DFT results

We ran r2SCAN on PtTi2O6 (P-31m) and found that its formation enthalpy is -2.33 eV/atom.

When rhombohedral Al<sub>3</sub>B<sub>2</sub>P<sub>3</sub>N<sub>2</sub> (R3m) is calculated with MACE-MPA-0 (machine-learned potential), the formation enthalpy is -0.26 eV/atom.

When monoclinic AuSeO<sub>3</sub> (P2<sub>1</sub>/m) is calculated with r2SCAN (remark: doubtful: it includes the strain energy of another functional's geometry), the formation enthalpy is -0.17 eV/atom.

When Fr9Bi2Sb (Immm) is calculated with r2SCAN+SOC (remark: doubtful: it includes the strain energy of another functional's geometry), the formation enthalpy is -0.44 eV/atom.

When rhombohedral Hf<sub>4</sub>Ti<sub>3</sub>CN<sub>6</sub> (R3m) is calculated with HSE06, the formation enthalpy is -1.68 eV/atom.

When cubic ZrAuAl (F-43m) is calculated with PBEsol, the formation enthalpy is -0.59 eV/atom.

In the lab, PrH2 (Fm-3m) shows a formation enthalpy of -207.9 kJ/mol. When cubic PrH<sub>2</sub> is calculated with B3LYP, the formation enthalpy is -0.71 eV/atom.

When Ag2RuCl6 (P-1, no. 2) is calculated with r2SCAN+rVV10, the formation enthalpy is -0.75 eV/atom.

When triclinic CuCo<sub>2</sub>(PO<sub>4</sub>)<sub>2</sub> (P-1) is calculated with r2SCAN+U, the formation enthalpy is -1.96 eV/atom.

When monoclinic Cu<sub>5</sub>Sn (C2) is calculated with mBEEF, the formation enthalpy is 0.00 eV/atom.

We ran r2SCAN+rVV10 on rhombohedral MnPSe<sub>3</sub> (R-3) and found that its formation enthalpy is -0.51 eV/atom.

In the lab, RbCl (Fm-3m) shows a formation enthalpy of -105.08 kcal/mol (298 K). We ran r2SCAN on rock-salt RbCl (Fm-3m) and found that its formation enthalpy is -2.22 eV/atom.

We ran HSE06 on trigonal In<sub>3</sub>TiSn<sub>2</sub>N<sub>2</sub> (P3m1) and found that its formation enthalpy is -0.07 eV/atom.

We ran r2SCAN on Na5AgS3 (C2/c) and found that its formation enthalpy is -1.07 eV/atom.

We ran r2SCAN+rVV10 on Na2AgPbCl6 (R3) and found that its formation enthalpy is -1.42 eV/atom.

When Zr2VZn (P4/mmm) is calculated with r2SCAN, the formation enthalpy is -0.05 eV/atom.